According to GGA-PBEsol, Ag1 Ti2 (I4/mmm) (+3% equibiaxial strain in (001)) has a volume of 16.8 Å³ per atom.
According to PBE+D4, antifluorite dipotassium telluride has a volume of 45.8 Å³ per atom. Experimentally, it has a volume of 46.50 Å³/atom (diffraction).